Ti5Mn2Ga (I4/mmm); r2SCAN; site-resolved magnetic moment (Mn): -0.79 Bohr magnetons; site-resolved magnetic moment (Ga): -0.06 Bohr magnetons
MnH2F6 (C2/c, No. 15); r2SCAN+U+rVV10; ⟨V_Bader⟩(Mn): 6.4 Å3; ⟨V_Bader⟩(H): 1.1 Å3; ⟨V_Bader⟩(F): 14.5 Å3
SrPb5Te6 (C2/m, No. 12); PBEsol (remark: without LO-TO splitting); ω_max(Γ): 125 cm^-1
Co2RhPt (P4/mmm, No. 123); r2SCAN; D_calc: 13.2 g cm⁻³
CeAsO3 (P21/c); r2SCAN+U; per-atom electron population of the occupied Ce(5d) states: 1.1; occupied Ce 5d band centre relative to the VBM: -4.84 eV; per-atom electron population of the occupied Ce(4f) states: 1.2; occupied Ce 4f band centre relative to the VBM: -0.31 eV; per-atom electron population of the occupied As(4s) states: 1.2; occupied As 4s band centre relative to the VBM: -8.71 eV
Ag3Zn2Al (Cmmm, No. 65); r2SCAN; ε2 at 0.5 eV excluding the intraband (Drude) term: 74; ε2 at 0.75 eV excluding the intraband (Drude) term: 17; ε2 at 1 eV excluding the intraband (Drude) term: 6.0; ε2 at 1.25 eV excluding the intraband (Drude) term: 4.3; ε2 at 1.5 eV excluding the intraband (Drude) term: 8.9; ε2 at 2 eV excluding the intraband (Drude) term: 19
Zn(IO3)(OH) (Cc, No. 9); r2SCAN+rVV10; minimum H–O interatomic distance: 0.97 Å; minimum I–O interatomic distance: 1.79 Å; minimum Zn–O interatomic distance: 1.94 Å
GaRhF6 (R-3); HSE06; calculated electronic band gap: 4.1 eV
Na3BaSr2Bi3 (Amm2, No. 38); r2SCAN+rVV10 shifted to the HSE06 gap; refractive index in the long-wavelength limit: 3.17; ε∞: 10.0; refractive index at a wavelength of 589 nm: 4.25; optical birefringence (λ → ∞): 0.012; birefringence at 589 nm: 1.445; lowest photon energy with direct absorption coefficient α_dir ≥ 1 μm⁻¹: 1.07 eV
rhombohedral LaGaO3 (R-3c, No. 167), lanthanum vacancy defect; r2SCAN with HSE06 band edges (remark: further charges may be stable); emission linewidth at 300 K for electron capture by the -2 charge state: 0.65 eV
La2CuO2 (I4/mmm, No. 139); PBEsol; frequency of the lowest Γ-point optical mode (negative values denote imaginary frequencies): 61.96 cm^-1
Ni0.733Fe0.267Al (Pm-3m, No. 221), random-alloy phase; r2SCAN; formation energy: -0.6 eV/atom
amorphous TiO2 on GaN(0001); r2SCAN with hybrid band edges (remark: a learned potential made the glass; this method failed its lab check); valence band lineup (GaN measured from TiO2): 0.94 eV; internal photoemission barrier: 3.71 eV; vs observed: the interface of GaN with TiO2: valence band offset = 0.09 eV (GaN's edge is the higher, oxidised Ti film, XPS)
BaLaAuTeSe2 (Cmcm, No. 63); HSE06+SOC; undoped Seebeck coefficient at 900 K: 38 uV/K
CdAl4Sb4S (R3m, No. 160); PET-OMat-S (machine-learned potential); incompressibility: 48 GPa
bilayer with Mo0.5W0.5S2 on top of MoSSe; r2SCAN+rVV10; binding energy Eb: 17.8 meV/Å^2; d_int: 3.50 Å; interfacial dipole: 0.0389 eV
AgGa2AsSe2 (I-4m2, No. 119), negative charge carriers (e⁻); r2SCAN+SOC (remark: The undoped crystal's own electrons and holes change the coefficient by 10 μV/K or more up to 10¹⁸ per cm³ at 600 K and up to 10¹⁸ at 900 K, and the second set's often at heavier doping and lower temperature too. Those values hang on the gap, and on giving electrons and holes the same relaxation time. r2SCAN usually makes a gap too narrow. HSE06 gives these bands a gap of 0.84 eV); thermopower at 300 K for a doping level of 1e+18 cm⁻³: -172 uV/K; thermopower at 300 K for a doping level of 1e+19 cm⁻³: -58 uV/K
ordered Ga0.75Al0.25P0.25Sb0.75 (Cm, No. 8); PET-OMat-S (machine-learned potential); average volume per atom: 28 Å³ per atom
TaNF2 (P4/nmm, No. 129); r2SCAN+rVV10; formation energy: -2.4 eV/atom
Sr2Ir4Sn3Ge (P-4m2); r2SCAN; ε2 at 0.5 eV excluding the intraband (Drude) term: 67; ε2 at 0.75 eV excluding the intraband (Drude) term: 42; ε2 at 1 eV excluding the intraband (Drude) term: 39; ε2 at 1.25 eV excluding the intraband (Drude) term: 31; ε2 at 1.5 eV excluding the intraband (Drude) term: 22; ε2 at 2 eV excluding the intraband (Drude) term: 15
cubic HfO2 (111)/monoclinic ZnV2O6 (201); r2SCAN+rVV10 with HSE06 band edges; valence band lineup (HfO2 measured from ZnV2O6): 0.0894 eV; conduction band lineup (HfO2 measured from ZnV2O6): 1.94 eV
LiSr3TaO6 (R-3c); r2SCAN; average Bader charge of Li: 0.91 e; average Bader charge of Sr: 1.59 e; average Bader charge of Ta: 2.93 e; average Bader charge of O: -1.44 e
ordered In0.8Ga0.2As0.8Sb0.2 (I-4m2, No. 119), (001) plane strained biaxially by +1.5%; PET-OMAD-S (machine-learned potential); frequency of the lowest Γ-point optical mode (negative values denote imaginary frequencies): 38.00 cm^-1
HfTa3C4 (Pm-3m, No. 221); r2SCAN; superconducting energy gap: 1.3 meV; spread in the pairing gap Δ: 43 %; London penetration depth λL: 36 nm; SC coherence length (ξ): 84 nm; phonon-enhanced Sommerfeld coefficient: 9.5 mJ/(K² mol of formula units); total DOS at the Fermi level (both spins): 0.28 per eV per atom
Nb6Zn7 (R-3m, No. 166); r2SCAN; reflectance at a wavelength of 450 nm: 52 %; reflectance at a wavelength of 550 nm: 58 %; reflectance at a wavelength of 633 nm: 57 %; reflectance at a wavelength of 650 nm: 57 %
ordered ZrIn0.75Al0.25 (P4/mmm, No. 123); r2SCAN; ε2 at 3 eV excluding the intraband (Drude) term: 16; ε2 at 5 eV excluding the intraband (Drude) term: 12
LaBS3 (Pna21, No. 33), holes in the valence band; r2SCAN+SOC; thermopower at 600 K for a doping level of 1e+18 cm⁻³: 792 uV/K; thermopower at 600 K for a doping level of 1e+19 cm⁻³: 594 uV/K; thermopower at 600 K for a doping level of 1e+20 cm⁻³: 396 uV/K; thermopower at 600 K for a doping level of 1e+21 cm⁻³: 198 uV/K
Cr2SnTeO8 (Cmmm, No. 65); r2SCAN+U; per-atom electron population of the occupied Te(5s) states: 0.7; occupied Te 5s band centre relative to the VBM: -11.05 eV; per-atom electron population of the occupied Te(5p) states: 1.2; occupied Te 5p band centre relative to the VBM: -6.93 eV; per-atom electron population of the occupied O(2p) states: 5.0; occupied O 2p band centre relative to the VBM: -3.78 eV
Ga3P2As (I-4m2), -2% biaxial strain in the (001) plane; GFN1-xTB (tight binding); frequency of the lowest Γ-point optical mode (negative values denote imaginary frequencies): 68.02 cm^-1
Ta4AlC3 (P63/mmc); BEEF-vdW; average volume per atom: 13 Å³ per atom; vs observed: volume = 12.64 Å³/atom (293 K, diffraction)
Pd8AsTe2 (C2/m, No. 12); r2SCAN; principal EFG component Vzz at the As site: 4.71 ×10²¹ V/m²; EFG asymmetry parameter η at the As site: 0.79; As quadrupolar coupling constant CQ (absolute value): 35.4 MHz; highest-frequency As NQR line: 19.4 MHz; principal EFG component Vzz at the Te site: -5.95 ×10²¹ V/m²; EFG asymmetry parameter η at the Te site: 0.84
TiWN (I41md, No. 109), phosphorus on the nitrogen site, 1 in every 10 substituted; r2SCAN; density of electronic states g(E) within roughly 0.4 eV on either side of the Fermi level: 0.530 states/eV per atom